Computed values

Task: estimate the r²SCAN+rVV10 result for Cs3Pu2ZrSe6 (C2/m).
Answer: magnetisation 0.33 T and spin polarisation at Fermi level 100 %

Task: estimate the r²SCAN result for Sc9HfIn2 (P4/mmm).
Answer: magnetisation 0.15 T and spin polarisation at Fermi level 19 %

Task: estimate the r²SCAN result for Sc6TcTl2 (P-62m).
Answer: magnetisation 0.094 T and spin polarisation at Fermi level -12 %

Q: What does r²SCAN+U give for Mn3FeO8 (P6_3mc)?
A: The magnetisation is 0.38 T.

Q: What does r²SCAN+U give for Gd2V2O7 (P-1)?
A: The magnetisation is 0.73 T.

Q: What does r²SCAN give for La2ScGa2 (C2/m)?
A: The magnetisation is 0.033 T and the spin polarisation at Fermi level is 20 %.

Task: estimate the r²SCAN result for YCo9Ge4 (I4/mcm).
Answer: magnetisation 0.76 T and spin polarisation at Fermi level -13 %

Task: estimate the r²SCAN result for Ba4PdSn (C2/c).
Answer: magnetisation 0.021 T and spin polarisation at Fermi level -18 %

Task: estimate the r²SCAN result for HfNi15 (P4/mmm).
Answer: magnetisation 0.61 T and spin polarisation at Fermi level -68 %

Q: What does r²SCAN give for Ba2Mg2Zn (C2/c)?
A: The magnetisation is 0.019 T and the spin polarisation at Fermi level is 4 %.

Q: What does r²SCAN+U+rVV10 give for KCrVBr6 (P-31c)?
A: The magnetisation is 0.26 T.

Q: What does r²SCAN+U give for NiPtF6 (R-3)?
A: The magnetisation is 0.24 T.
As measured, NiPtF6 (R-3) has a saturation moment per atom of 0.136 μB (LiSbF6 type, 4.2 K, magnetization vs 1/H).

Q: What does r²SCAN+rVV10 give for C26H26Cl4P2W (P-1)?
A: The magnetisation is 0.036 T.

Q: What does r²SCAN give for Cu3InCr8S16 (R3m)?
A: The magnetisation is 0.52 T and the spin polarisation at Fermi level is 93 %.

Q: What does r²SCAN give for CrAsSe (Pca2_1)?
A: The magnetisation is 0.61 T.

Q: What does r²SCAN+rVV10 give for VSe4At (C2/c)?
A: The magnetisation is 0.013 T and the spin polarisation at Fermi level is 54 %.

Q: What does r²SCAN give for LaCo2As2 (P4/nmm)?
A: The magnetisation is 0.14 T and the spin polarisation at Fermi level is -5 %.
As measured, LaCo2As2 (I4/mmm) has a saturation moment per atom of 0.2 μB (single crystal, 2 K, magnetization against field).

Q: What does r²SCAN give for FeCo5 (P-62m)?
A: The magnetisation is 2.06 T and the spin polarisation at Fermi level is -77 %.

Q: What does r²SCAN give for Ag6CuF12 (R-3)?
A: The magnetisation is 0.043 T and the spin polarisation at Fermi level is -100 %.

Task: estimate the r²SCAN result for Ta5CrRu4 (P4/mmm).
Answer: magnetisation 0.039 T and spin polarisation at Fermi level -25 %

Task: estimate the r²SCAN+rVV10 result for C14H26CuO20S2 (P-1).
Answer: magnetisation 0.020 T

Task: estimate the r²SCAN result for Ba2CaCuGa2F14 (C2/c).
Answer: magnetisation 0.043 T

Q: What does r²SCAN+U give for BiZnCrO5 (P2_1/c)?
A: The magnetisation is 0.11 T.

Q: What does r²SCAN give for Fe4Co3 (R-3m)?
A: The magnetisation is 2.44 T and the spin polarisation at Fermi level is -34 %.